DFT results

half-Heusler TiFeTe by DFT (r2SCAN) => computed widest gap near the Fermi level 1.280 eV, computed gap between filled and empty levels 1.280 eV
intermetallic Sr4Pd2Al3 in C2/m, No. 12 by DFT (r2SCAN) => mean Bader charge (Sr) 1.13 e, mean Bader charge (Pd) -2.34 e, mean Bader charge (Al) 0.05 e
cesium americium oxide (Cs4AmO6) in R-3c, No. 167 by DFT (r2SCAN) => sizes of spin moments (with spin-orbit coupling, Am) 1.21 μB, net spin moment (with spin-orbit coupling) 0.99 μB per formula unit
Sr3Co2NbO9 in C2 by hybrid DFT (HSE06) => computed band gap 1.2 eV
thorium dioxide (111) covered by AgMg(110) by r2SCAN+rVV10 (remark: this method failed a lab check: a work of adhesion's change between two substrates) => work of separation 0.890 J/m², work of adhesion (at most twice the metal's surface energy) 0.894 J/m², contact angle 100 degrees
tantalum titanium silicide (Ta5TiSi8) in Amm2, No. 38 by PET-OMAD-S (machine-learned potential) => bulk modulus 168 GPa
intermetallic Zr2CoRh in Pmc21, No. 26 by DFT (r2SCAN) => volume 17 Å³ per atom
intermetallic Ti4CoCu in P4/mmm, No. 123, +1% (110) biaxial strain by r2SCAN+SOC => density of states within about 0.2 eV of the Fermi level 0.570 states/eV per atom, largest spin moment on one atom 1.095 μB, largest orbital moment on one atom, in size 0.034 μB
CeNCl in R-3m, No. 166 by r2SCAN+rVV10 => electron density of states mass 21 m_e, effective density of conduction states at 300 K 2.4e+21 per cm³, distance to the next conduction band 0.07 eV, hole mass 1.5 m_e, hole density of states mass 4.4 m_e, effective density of valence states at 300 K 2.3e+20 per cm³
intermetallic HfPdGa in P-62c, No. 190 by PBEsol with spin–orbit coupling => electron phonon coupling lambda 0.50, three lowest branches share of lambda 37 %, superconducting temperature 0.65 K, superconducting temperature anisotropic 0.71 K, superconducting temperature by McMillan's formula 0.77 K, superconducting temperature by Allen and Dynes formula 0.79 K
Ag4Br2Cl2F in C2/m, No. 12 by r2SCAN+rVV10 => volume 22 Å³ per atom
C14H20ClN in P21, No. 4 by r2SCAN+rVV10 => electron mass (along a) 3.6 m_e, electron mass (along b) 4.5 m_e, electron mass (normal to the ab plane) 48 m_e
Ti5Si4(100)/NaHoS2(0001) by r2SCAN+rVV10 (remark: this method failed a lab check: work of separation) => work of separation 0.804 J/m²
hafnium iridium boride (Hf3Ir5B2) in P4/mbm, No. 127, conduction electrons by HSE06 with spin–orbit coupling => Seebeck coefficient at 300 K (doping 1e+18 per cm³) 0 μV/K, Seebeck coefficient at 300 K (doping 1e+19 per cm³) 0 μV/K, Seebeck coefficient at 300 K (doping 1e+20 per cm³) 0 μV/K, Seebeck coefficient at 300 K (doping 1e+21 per cm³) 1 μV/K
Pd2B in Pnnm by HSEsol => volume 12 Å³ per atom [measured: volume = 12.47 Å³/atom (diffraction)]
neodymium nickel oxide (Nd4Ni3O8) in I4/mmm, No. 139, (101) surface, top layer NiO, then NiO and O and, on the other side, top layer NiO, then O by r2SCAN+U => mean surface energy 1.29 J/m², filled surface states above valence top 0.65 eV, mean tensile surface stress averaged over directions 1.4 N/m
SrNpO2(SeO3)2 in P-1 by hybrid DFT (HSE06) => computed band gap 3.2 eV
copper scandium oxide (10-10) covered by terbium(0001) by r2SCAN+rVV10 with HSE06 band edges (remark: this method failed a lab check: a barrier's change between two metals on one substrate; 4f levels left out) => electron barrier 1.60 eV, hole barrier 2.05 eV
Sc2C in P63/mmc by DFT (r2SCAN) => magnetisation 0.058 T, spin polarisation at Fermi level -7 %
Mg2RhIn in P4/mmm by DFT (r2SCAN) => nearest neighbours (Mg–Rh) 2.68 Å, nearest neighbours (Mg–In) 3.12 Å
LiNbO3-type ZnTiO3 in R3c, No. 161, interstitial H (H_i), at the chemical potential limit most favorable to the defect by r2SCAN with HSE06 band edges => formation energy with Fermi level at valence band top (charge +1) -1.82 eV, formation energy with Fermi level at valence band top (charge 0) 2.02 eV, formation energy with Fermi level at valence band top (charge -1) 5.98 eV
MnAu4 in I4/m, on the lattice of TiAu4 by hybrid DFT (HSE06) => lowest optical phonon at the zone centre (negative if imaginary) 66.77 cm⁻¹
KLaTe2 in R-3m, at 300 K by r2SCAN+rVV10 => frequency below which heat is carried in 100 nm grains (50%) 52 cm-1, frequency below which heat is carried in 100 nm grains (90%) 104 cm-1
sodium silver bromide (NaAg4Br5) in I4/mmm, No. 139 by AM05 => computed smallest direct gap 2.159 eV